DFT results

Crystal	Space group	System	measured	Functional	Remark	Result
orthorhombic InBa₄O₂	No. 46	-	-	r2SCAN+rVV10	-	states at the Fermi level per eV per atom of its element (Ba 5d) 0.17; states at the Fermi level per eV per atom of its element (In 5s) 0.011; states at the Fermi level per eV per atom of its element (In 5p) 0.83; states at the Fermi level per eV per atom of its element (O 2p) 0.022
hexagonal Ni₃Ce	No. 194	-	-	r2SCAN	-	absorption of a small sphere in water (400 to 700 nm) 12 μm²/μm³; absorption of a small sphere in water (700 to 1350 nm) 3.2 μm²/μm³
orthorhombic Al₄BaS₇	No. 31	point defect Sᵢ	-	r2SCAN with HSE06 band edges	-	transition level above valence band (+2/+1) 0.64 eV; transition level below conduction band (+2/+1) 3.51 eV; transition level above valence band (+1/0) 0.87 eV; transition level below conduction band (+1/0) 3.29 eV; transition level above valence band (0/-2) 2.74 eV; transition level below conduction band (0/-2) 1.41 eV
orthorhombic IrSe₂	No. 62	-	IrSe2 (orthorhombic, Pnma): optical gap 1.0 eV (polycrystal, p-type, approximate value)	HSE06	-	calculated band gap 0.0 eV
trigonal ordered MgIn₁.₇₅Al₀.₂₅	No. 164	-	-	r2SCAN	-	states at the Fermi level per eV per atom of its element (In 5s) 0.14; states at the Fermi level per eV per atom of its element (In 5p) 0.38; states at the Fermi level per eV per atom of its element (Al 3p) 0.24
hexagonal Mn₆Si₂B	No. 189	-	-	r2SCAN + SOC	-	magnetic anisotropy constant -0.090 MJ/m³; magnetic anisotropy energy -0.010 meV per magnetic atom; spin magnetisation 1.92 T
Fe6CoRh	Cmmm	-	-	r2SCAN	-	mean Bader charge (Fe) 0.18 e; mean Bader charge (Co) -0.21 e; mean Bader charge (Rh) -0.89 e
Si₄₆Te₃₁Ag₁₃Ge₁₀ glass	-	-	-	r2SCAN with HSE06's shift	a learned potential made the glass	refractive index at 1550 nm 4.435
Ti8WBi2	C2/m	-	-	r2SCAN	-	volume 19 Å³ per atom
hexagonal Pd₂MgYAs₂	No. 194	-	-	r2SCAN	-	electrons per atom (filled shells, As 4p) 4.0; band centre from the Fermi level (filled shells, As 4p) -3.86 eV
Sr2Bi2O7	Imma	-	-	PBEsol	-	calculated least direct gap 0.61 eV
FeGeOTe	P212121	-	-	r2SCAN	has imaginary modes; may be too low, without LO-TO splitting	highest phonon frequency 628 cm-1
orthorhombic Fe₂BaN₂	No. 72	-	-	r2SCAN	-	formation energy -0.4 eV per atom
triclinic LaSe₂Br₂	No. 2	-	-	r2SCAN+rVV10	-	electron mass (along [011]) 0.19 m_e; electron mass (at 10° from [110]) 9.3 m_e
monoclinic GaIn₃Se₂S₂	No. 8	-	-	r2SCAN+rVV10	-	hole mass (harmonic mean over directions) 0.424 m_e
tetragonal In₅ZrSc₄	No. 123	-	-	r2SCAN	-	mean Bader basin volume (Sc) 13.8 Å³; mean Bader basin volume (Zr) 18.7 Å³; mean Bader basin volume (In) 29.5 Å³
ordered Hf₀.₅Zr₀.₅O₂	No. 7	Sr_Hf-Mg_Hf associate, atomically ordered alloy	-	r2SCAN	the host may rearrange around Mg_Hf–Sr_Hf(-2)	metastable transition level above valence band (-1/-2) 0.32 eV; metastable transition level above valence band (-2/-3) 1.25 eV
geikielite (MgTiO3)	R-3	element: Ti	highest zone-centre phonon 714 cm⁻¹ (powder, 293 K, Raman spectroscopy)	PBEsol, harmonic	-	lowest optical phonon at Γ (negative if imaginary) by PBEsol 222 cm⁻¹; highest phonon at Γ without the LO shift by PBEsol 702 cm⁻¹; lowest phonon among the waves that double the cell (negative if imaginary) by PBEsol 130 cm⁻¹; most imaginary phonon (negative, or 0 if there is none) by PBEsol 0 cm⁻¹; top of the phonon spectrum by PBEsol 794 cm⁻¹; mean phonon frequency by PBEsol 393 cm⁻¹
wolframite-type WMgO₄	-	-	-	r2SCAN+rVV10	doubtful	hole mass (harmonic mean over directions) 3.850 m_e
In2Ga3P3S3	Pmm2	-	-	HSE06	-	calculated least direct gap 2.16 eV; calculated band gap with spin-orbit coupling 2.16 eV
orthorhombic CuScY₂	No. 62	-	-	r2SCAN	-	resistivity times mean free path along worst axis 91.2 ×10⁻¹⁶ Ω m²
monoclinic NiCoTe₂O₆	No. 5	-	-	r2SCAN+U	-	Curie temperature 40 K; mean field temperature 70 K; Curie Weiss temperature -85 K; magnon bandwidth 21 meV; spin wave stiffness 123 meV Å²; exchange stiffness 0.34 pJ/m
cubic Pd₂₀Y₃P₆	No. 225	-	-	r2SCAN	-	bulk modulus 165 GPa
interface between Sb₃Hf and ZrO₂	-	-	-	r2SCAN	a learned potential made the glass; this method failed a lab check: effective work function on HfO₂	effective work function 4.16 eV